Calculated properties

With DFT-PBEsol, we obtain for B1 RbF a mean linear expansion coefficient α at 300 K of 33.85 ppm/°C, a thermodynamic Grüneisen parameter γ_th at 300 K of 1.656, a Cp (300 K) of 50.52 J/(mol K) and a S at 298.15 K of 80.46 J/(mol K). Experimentally, it has a linear thermal expansion coefficient of 34 10⁻⁶/K (NaCl structure, 298 K, dilatometer), a Grüneisen parameter of 1.43, a heat capacity of 50.5 J/(mol K) (298 K) and a standard entropy of 75 J/(mol K) (cubic, 298 K). Calculations on CsCl-type LuHg in Pm-3m with PET-OMAD-S (machine-learned potential) yield a mean linear expansion coefficient α at 300 K of 17.14 ppm/°C, a thermodynamic Grüneisen parameter γ_th at 300 K of 2.189, a Cp (300 K) of 51.04 J/(mol K) and a S at 298.15 K of 107.58 J/(mol K). Calculations on NaCl-type BaTe with DFT-PBEsol yield a mean linear expansion coefficient α at 300 K of 14.75 ppm/°C, a thermodynamic Grüneisen parameter γ_th at 300 K of 1.454, a Cp (300 K) of 50.18 J/(mol K) and a S at 298.15 K of 100.08 J/(mol K). In experiments on it, the standard entropy is 99.6 J/(mol K) (298 K). Calculations on rutile ZnF2 in P42/mnm with DFT-PBEsol yield a mean linear expansion coefficient α at 300 K of 7.608 ppm/°C, a thermodynamic Grüneisen parameter γ_th at 300 K of 0.809, a Cp (300 K) of 65.52 J/(mol K) and a S at 298.15 K of 75.66 J/(mol K). Experimentally, it has a linear thermal expansion coefficient of 9.8 10⁻⁶/K, a Grüneisen parameter of 0.97, a heat capacity of 65.7 J/(mol K) (298 K) and a standard entropy of 73.68 J/(mol K) (298 K). Calculations on Pb2SnLa in P4/mmm, tetragonal with DFT-PBEsol yield a mean linear expansion coefficient α at 300 K of 17.43 ppm/°C, a thermodynamic Grüneisen parameter γ_th at 300 K of 2.040, a Cp (300 K) of 103.40 J/(mol K) and a S at 298.15 K of 208.20 J/(mol K). With DFT-PBEsol, we obtain for LiF a mean linear expansion coefficient α at 300 K of 30.93 ppm/°C, a thermodynamic Grüneisen parameter γ_th at 300 K of 1.658, a Cp (300 K) of 42.14 J/(mol K) and a S at 298.15 K of 34.98 J/(mol K). As measured, it has a linear thermal expansion coefficient of 34.17 10⁻⁶/K (cubic, X-ray lattice constants), a Grüneisen parameter of 1.58 (NaCl structure, high-temperature limit), a heat capacity of 40.2 J/(mol K) (300 K) and a standard entropy of 35.66 J/(mol K) (single crystal, 298.15 K, low-temperature calorimetry). Calculations on CsCl-type CsBr in Pm-3m with DFT-PBEsol yield a mean linear expansion coefficient α at 300 K of 49.73 ppm/°C, a thermodynamic Grüneisen parameter γ_th at 300 K of 2.198, a Cp (300 K) of 54.38 J/(mol K) and a S at 298.15 K of 114.24 J/(mol K). In the lab, it shows a linear thermal expansion coefficient of 48 10⁻⁶/K (cubic, single crystal), a Grüneisen parameter of 2 (283 K), a heat capacity of 52.93 J/(mol K) (298 K) and a standard entropy of 117 J/(mol K) (298 K). With DFT-PBEsol, we obtain for ordered Ba0.25Sr0.75Te in Pm-3m, cubic a mean linear expansion coefficient α at 300 K of 15.25 ppm/°C, a thermodynamic Grüneisen parameter γ_th at 300 K of 1.467, a Cp (300 K) of 50.02 J/(mol K) and a S at 298.15 K of 94.44 J/(mol K). Calculations on AlSb with DFT (LDA) yield a mean linear expansion coefficient α at 300 K of 3.926 ppm/°C, a thermodynamic Grüneisen parameter γ_th at 300 K of 0.502, a Cp (300 K) of 45.50 J/(mol K) and a S at 298.15 K of 65.72 J/(mol K). In experiments on AlSb (F-43m), the linear thermal expansion coefficient is 4.9 10⁻⁶/K (sphalerite), the Grüneisen parameter is 0.6 (high-temperature value, thermal expansion), the heat capacity is 45.68 J/(mol K) (sphalerite, 273.2 K, calorimetry) and the standard entropy is 15.36 cal/(mol K) (298 K). Calculations on Mg2Pb in Fm-3m with PET-OMAD-S (machine-learned potential) yield a mean linear expansion coefficient α at 300 K of 25.83 ppm/°C, a thermodynamic Grüneisen parameter γ_th at 300 K of 2.041, a Cp (300 K) of 74.85 J/(mol K) and a S at 298.15 K of 114.75 J/(mol K). Measurements on Mg2Pb (Fm-3m) find a linear thermal expansion coefficient of 21.5 10⁻⁶/K (298 K), a heat capacity of 72.43 J/(mol K) (300 K) and a standard entropy of 119.2 J/(mol K) (cubic, 298 K). Calculations on rock-salt HfC in Fm-3m with DFT-PBEsol yield a mean linear expansion coefficient α at 300 K of 5.264 ppm/°C, a thermodynamic Grüneisen parameter γ_th at 300 K of 1.575, a Cp (300 K) of 37.92 J/(mol K) and a S at 298.15 K of 39.16 J/(mol K). In experiments on it, the linear thermal expansion coefficient is 6.6 10⁻⁶/K (B1 (NaCl), MC_x), the heat capacity is 34.4 J/(mol K) (298.15 K) and the standard entropy is 9.85 cal/(mol K) (298 K). Calculations on YP in Fm-3m, cubic with DFT-PBEsol yield a mean linear expansion coefficient α at 300 K of 8.930 ppm/°C, a thermodynamic Grüneisen parameter γ_th at 300 K of 1.426, a Cp (300 K) of 45.94 J/(mol K) and a S at 298.15 K of 54.76 J/(mol K). Calculations on Sc2NiPd in Fm-3m with PET-OMAD-S (machine-learned potential) yield a mean linear expansion coefficient α at 300 K of 13.63 ppm/°C, a thermodynamic Grüneisen parameter γ_th at 300 K of 1.902, a Cp (300 K) of 97.32 J/(mol K) and a S at 298.15 K of 148.68 J/(mol K). Calculations on otavite (CdCO3) in R-3c, rhombohedral with DFT-PBEsol yield a mean linear expansion coefficient α at 300 K of 8.244 ppm/°C, a thermodynamic Grüneisen parameter γ_th at 300 K of 1.009, a Cp (300 K) of 81.85 J/(mol K) and a S at 298.15 K of 98.00 J/(mol K). When CdCO3 (R-3c) is measured, the linear thermal expansion coefficient is 18.98 10⁻⁶/K (calcite type, along c, 298 K), the heat capacity is 82.39 J/(mol K) (G0_2 (calcite type), 298.15 K) and the standard entropy is 105 J/(mol K) (298 K). With DFT-PBEsol, we obtain for fcc Ir in Fm-3m (at 4 GPa) a mean linear expansion coefficient α at 300 K of 5.745 ppm/°C, a thermodynamic Grüneisen parameter γ_th at 300 K of 2.427, a Cp (300 K) of 24.76 J/(mol K) and a S at 298.15 K of 34.60 J/(mol K). In experiments on Ir (close-packed, Fm-3m) at ambient pressure, the Grüneisen parameter is 2.4. In experiments on Ir (fcc, Fm-3m) at ambient pressure, the linear thermal expansion coefficient is 6.5 10⁻⁶/K (293 to 373 K), the heat capacity is 25 J/(mol K) (298 K) and the standard entropy is 35.48 J/(mol K) (298.15 K). Calculations on rock-salt LiI with DFT (LDA) yield a mean linear expansion coefficient α at 300 K of 41.61 ppm/°C, a thermodynamic Grüneisen parameter γ_th at 300 K of 2.006, a Cp (300 K) of 51.18 J/(mol K) and a S at 298.15 K of 80.52 J/(mol K). In experiments on it, the linear thermal expansion coefficient is 59 10⁻⁶/K, the Grüneisen parameter is 2.19 (NaCl structure, from thermal data), the heat capacity is 51.04 J/(mol K) (298 K) and the standard entropy is 86.7 J/(mol K) (cubic, 298 K). Calculations on B2 AgMg with DFT-PBEsol yield a mean linear expansion coefficient α at 300 K of 20.71 ppm/°C, a thermodynamic Grüneisen parameter γ_th at 300 K of 2.020, a Cp (300 K) of 49.44 J/(mol K) and a S at 298.15 K of 74.82 J/(mol K). Experiment gives it a linear thermal expansion coefficient of 21 10⁻⁶/K (293 K) and a heat capacity of 48.8 J/(mol K) (290 to 373 K, mean over 17-100 C). With PET-OMAD-S (machine-learned potential), we obtain for CaWO4 in I41/a a mean linear expansion coefficient α at 300 K of 10.31 ppm/°C, a thermodynamic Grüneisen parameter γ_th at 300 K of 1.020, a Cp (300 K) of 115.02 J/(mol K) and a S at 298.15 K of 131.64 J/(mol K). Experimentally, CaWO4 (I41/a) has a linear thermal expansion coefficient of 14.1 10⁻⁶/K (scheelite, polycrystal, 298 to 1123 K, dilatometry), a Grüneisen parameter of 1.248 (tetragonal, 293 K, Hill average of single-crystal elastic constants), a heat capacity of 110 J/(mol K) (tetragonal) and a standard entropy of 126.4 J/(mol K) (298.15 K, evaluated compilation). With PET-OMAD-S (machine-learned potential), we obtain for rock-salt AgBr a mean linear expansion coefficient α at 300 K of 27.19 ppm/°C, a thermodynamic Grüneisen parameter γ_th at 300 K of 2.302, a Cp (300 K) of 52.00 J/(mol K) and a S at 298.15 K of 105.78 J/(mol K). Measurements on AgBr (Fm-3m) find a linear thermal expansion coefficient of 35 10⁻⁶/K (NaCl type), a Grüneisen parameter of 2.28 (expansion), a heat capacity of 52.4 J/(mol K) (298 K) and a standard entropy of 107.1 J/(mol K) (298.15 K). Calculations on rutile-type SiO2 with PET-OMAD-S (machine-learned potential) yield a mean linear expansion coefficient α at 300 K of 4.545 ppm/°C, a thermodynamic Grüneisen parameter γ_th at 300 K of 1.256, a Cp (300 K) of 42.78 J/(mol K) and a S at 298.15 K of 25.266 J/(mol K). As measured, it has a linear thermal expansion coefficient of 8 10⁻⁶/K (stishovite, along a, 291 to 773 K), a Grüneisen parameter of 1.273 (stishovite, single crystal, 298 K, Hill average from single-crystal constants, Brillouin scattering), a heat capacity of 42.3 J/(mol K) (stishovite) and a standard entropy of 6.13 cal/(mol K) (stishovite, 298 K). With PET-OMAD-S (machine-learned potential), we obtain for NaI in Fm-3m a mean linear expansion coefficient α at 300 K of 44.44 ppm/°C, a thermodynamic Grüneisen parameter γ_th at 300 K of 1.693, a Cp (300 K) of 52.32 J/(mol K) and a S at 298.15 K of 99.26 J/(mol K). As measured, it has a linear thermal expansion coefficient of 48 10⁻⁶/K (NaCl type), a Grüneisen parameter of 1.59 (298.15 K, thermodynamic), a heat capacity of 52.26 J/(mol K) (300 K) and a standard entropy of 98.5 J/(mol K) (298 K). Calculations on ordered Si0.25Ge0.75O2 in Immm, orthorhombic with DFT-PBEsol yield a mean linear expansion coefficient α at 300 K of 5.294 ppm/°C, a thermodynamic Grüneisen parameter γ_th at 300 K of 1.236, a Cp (300 K) of 50.07 J/(mol K) and a S at 298.15 K of 37.89 J/(mol K). Calculations on B2 CoAl in Pm-3m with PET-OMAD-S (machine-learned potential) yield a mean linear expansion coefficient α at 300 K of 9.574 ppm/°C, a thermodynamic Grüneisen parameter γ_th at 300 K of 1.633, a Cp (300 K) of 43.46 J/(mol K) and a S at 298.15 K of 41.64 J/(mol K). In experiments on it, the standard entropy is 54.4 J/(mol K) (cubic, 298 K). Calculations on w-BN with PET-OMAD-S (machine-learned potential) yield a mean linear expansion coefficient α at 300 K of 1.721 ppm/°C, a thermodynamic Grüneisen parameter γ_th at 300 K of 0.783, a Cp (300 K) of 17.118 J/(mol K) and a S at 298.15 K of 7.292 J/(mol K). Measurements on BN (P63mc) find a linear thermal expansion coefficient of 2.7 10⁻⁶/K (wurtzite (w-BN)) and a heat capacity of 16.63 J/(mol K) (wurtzite, 298 K). Measurements on BN (phase not stated) find a standard entropy of 14.81 J/(mol K) (298.15 K).